Computed values

- scandium iron telluride (Sc6Fe2Te) (Immm, no. 71): r2SCAN cell volume per atom 21.1 Å3/atom
- lead beryllium cadmium selenide (Pb2BeCd3Se6) (P3m1, no. 156): r2SCAN cell volume per atom 29.8 Å3/atom
- silver magnesium gallium oxide (AgMg2GaO4) (I-42m, no. 121): MS1 cell volume per atom 12.7 Å3/atom
- chalcopyrite CuGaSe2: PBEsol cell volume per atom 21.5 Å3/atom [experiment: volume = 21.76 Å³/atom (293 K, diffraction)]
- BaLa2F8 (P4/mmm): r2SCAN cell volume per atom 19.0 Å3/atom
- Ca2Cu3AlSn4 (P-4m2): r2SCAN cell volume per atom 21.5 Å3/atom
- Sr-Ag-Al compound Sr2Ag3Al5 (Ibam, no. 72): r2SCAN cell volume per atom 21.9 Å3/atom
- NbVB (I4/mmm): MACE-MPA-0 (machine-learned potential) cell volume per atom 11.9 Å3/atom
- Ti2IrAl3 (Cmmm): r2SCAN cell volume per atom 15.1 Å3/atom
- Ti2Co4InAl (P4/mmm): MACE-MPA-0 (machine-learned potential) cell volume per atom 13.2 Å3/atom
- Li-Zr-Ni-In compound LiZrNiIn (F-43m, no. 216): r2SCAN cell volume per atom 15.7 Å3/atom
- Ni2.167Zn0.833V2O8 (Cmce, no. 64), configurationally random alloy: r²SCAN+U cell volume per atom 10.8 Å3/atom